formula	symmetry	system	theory	result	experiment
Yb2Ti2O7	Fd-3m	-	DFT (r2SCAN)	energy above hull (E_hull) 0.0 meV/atom; cohesive energy 6.47 eV/atom; density ρ 7.32 g/cm³; ΔEf with SOC -3.463 eV/atom	density = 7310 kg/m³
LiCsGeF₆	P312, trigonal	on the lattice of RbLiGeF6	DFT (r2SCAN)	ε(0) 4.9	-
Al₅CoTa	P4/mmm, tetragonal	-	HISS	volume 14.9 Å3/atom	-
BiNi2TiO6	Pbcn	-	r2SCAN+U+rVV10	volume 11.0 Å3/atom	-
BeSr₂O₃	Cmce, orthorhombic	(010) surface plane	DFT (r2SCAN)	specific surface energy 0.71 J m-2	-
PuNpCsO₆	C2/m, monoclinic	-	r2SCAN shifted to the HSE06 gap	calculated energy difference ΔE (absorption onset minus band gap) 0.27 eV; photon energy at which the direct absorption coefficient reaches 10 μm⁻¹ 3.28 eV; absorption coefficient at 589 nm from direct transitions 0.00 per μm; ideal solar cell efficiency for a 0.5 μm thick absorber with direct absorption only 9.5 %	-
KTl(CN)4	I41/a	-	hybrid DFT (HSE06)	calculated band gap 7.14 eV	-
Bi₂Pt₃S₂	I2₁3, cubic	-	r2SCANh	volume 21.7 Å3/atom	volume = 21.25 Å³/atom (diffraction)